[r2SCAN] Ag2ZnAl [Cm]: volume = 15.9 Å3/atom
[r2SCAN] V3BC2 [Cmcm]: ρ = 5.76 g/cc, decomposition energy (negative if stable) = 46 meV/atom, crystal binding energy relative to isolated atoms = 6.57 eV per atom, DOS(EF) = 0.46 per eV per atom
[r2SCAN+U] LaCu7O12 [Im-3, No. 204]: total magnetic moment per atom = 0.00 μ_B/atom
[PBEsol] GaB5N3As3 [Cm]: volume = 12.1 Å3/atom
[r2SCAN+U] KCaPu2Br8 [P2/m, No. 10]: on-site magnetic moment m_Pu = 5.22 μB
[r2SCAN] TiPt7Ge2 [I4/mmm, No. 139]: electric field gradient Vzz at Ti = -0.94 ×10²¹ V/m², asymmetry parameter of the electric field gradient at Ti = 0.00, magnitude of the Ti quadrupole coupling constant = 5.59 MHz, highest ν_NQR(Ti) = 1.20 MHz, asymmetry parameter of the electric field gradient at Ge = 0.00
[r2SCAN+rVV10] C24H12B2N4S4 [P-1, No. 2]: avg. Bader vol. (C) = 10.4 Å3, avg. Bader vol. (H) = 6.4 Å3, avg. Bader vol. (B) = 7.2 Å3, avg. Bader vol. (N) = 21.6 Å3, avg. Bader vol. (S) = 29.2 Å3
[r2SCAN] CaRh3C [Pm-3m, No. 221]: average spin moment per Rh atom including induced moments = 0.12 μB
[Boltzmann equation in r2SCAN] BaGa2Al2Se7 [Pmn21, No. 31], temperature: 300: directionally averaged lattice thermal conductivity κL at room temperature from the r2SCAN phonon BTE = 0.78 W/(m K), κ_lat along the lowest-conductivity axis (T = 300 K, BTE, r²SCAN) = 0.55 W/(m K), max/min LTC anisotropy at room temperature (DFT-r2SCAN + BTE) = 1.72, r2SCAN average phonon linewidth-to-frequency ratio at room temperature = 2.4 %, relative coherence contribution to the lattice thermal conductivity at room temperature (r2SCAN) = 18 %
[r2SCAN] Sc3P2Se [P-3m1, No. 164]: resistivity × MFP, worst axis = 53.6 ×10⁻¹⁶ Ω m²
[LDA] dicobalt silicide [Fm-3m, No. 225]: volume = 11.5 Å3/atom [observed: Co2Si (Pnma): volume = 10.89 Å³/atom (diffraction)]
[r2SCAN] MnPd6Zn3 [P21/m, No. 11]: avg. Bader vol. (Mn) = 11.5 Å3, avg. Bader vol. (Pd) = 16.5 Å3, avg. Bader vol. (Zn) = 11.0 Å3
[r2SCAN+rVV10 shifted to the HSE06 gap] HgInSBr [P3m1, No. 156]: computed excess of the optical onset over the energy gap = 0.07 eV, photon energy at which the direct absorption coefficient reaches 10 μm⁻¹ = 3.34 eV, α_direct at λ = 589 nm = 1.4 per μm, η_max of an ideal 0.5 μm thick solar cell (direct transitions only) = 20.0 %
[r2SCAN] Zr3PdO [Cmcm, No. 63]: interband ε2 at 3 eV = 10, interband ε2 at 5 eV = 8.4
[r2SCAN+rVV10] WSeS [P-6m2], at 600 K: heat-carrier mean free path (median) = 130 nm, median phonon group velocity (heat-carrying modes) = 2.7 km s⁻¹, median τ of heat-carrying phonons = 31 ps
[HSE06] CdHgSTe [Pm, No. 6], point defect Hg_{Cd}⁰ (next to 2 S and 2 Te), 24-atom cell: computed widest band gap in the vicinity of the Fermi level = 0.352 eV, computed energy gap between occupied and unoccupied states = 0.352 eV
[r2SCAN+rVV10 with dielectric-dependent hybrid r2SCAN band edges] F-43m BeTe(110) on P-4m2 AlInP2(112) [zincblende (110)], fit 4 (remark: this method missed its lab check): valence band offset Ev(BeTe) − Ev(AlInP2) = 0.23 eV, conduction band offset Ec(BeTe) − Ec(AlInP2) = 0.58 eV
[r2SCAN] KRb2P [Fm-3m, No. 225]: frequency of the lowest Γ-point optical mode (negative values denote imaginary frequencies) = 58.40 cm⁻¹
[r2SCAN with HSE06 band edges] chalcopyrite BeGeN2, point defect N_{Ge}: zero-phonon line energy E_ZPL for capture of an electron by the defect with charge +1 = 2.36 eV, lattice reorganization energy λ (e⁻ capture, initial q = +1) = 2.39 eV, mean phonon energy of the q → q − 1 electron-capture transition with q = +1 = 47 meV, lower-bound estimate of the Huang–Rhys parameter S for electron trapping in charge state +1 = 50.6, classical CC-diagram barrier to nonradiative electron trapping by a defect of charge +1 = 0.00 eV
[r2SCAN] SrCuTe0.5S0.5F [P4/nmm, No. 129], chemically disordered alloy (remark: The cell didn't keep the structure that is given, since its atoms moved up to 1.4 Å from their sites, so its values are those of a distorted form): volume = 19.1 Å3/atom
[r2SCAN] Sc4PtCu2Ag [R-3m, No. 166]: electric field gradient Vzz at Cu = -0.10 ×10²¹ V/m², asymmetry parameter of the electric field gradient at Cu = 0.00, magnitude of the Cu quadrupole coupling constant = 0.532 MHz, highest ν_NQR(Cu) = 0.266 MHz, electric field gradient Vzz at Ag = -2.40 ×10²¹ V/m², asymmetry parameter of the electric field gradient at Ag = 0.00
[vdW-DF-cx] Sc2ZrIn(100) [I4/mmm, No. 139], 8.8 Å film (remark: doubtful: it includes the strain energy of another functional's geometry): γ_surf = 1.60 J m-2
[r2SCAN] Cs2Sr2PBi [P4mm, No. 99], -1.5% biaxial strain in the (100) plane: frequency of the lowest Γ-point optical mode (negative values denote imaginary frequencies) = 24.81 cm⁻¹, relative permittivity εr (electronic contribution, averaged over directions) = 5.752, mean long-wavelength refractive index = 2.398
[r2SCAN+rVV10] Cs2Sn3Sb2S10 [P21/c, No. 14]: energy above the hull (EAH) = 0.0 meV/atom, crystal binding energy relative to isolated atoms = 3.55 eV per atom, ρ = 4.01 g/cc, formation energy with SOC = -0.704 eV per atom [observed: Cs2Sn3Sb2S10 (monoclinic): density = 4.03 g/cm³ (X-ray)]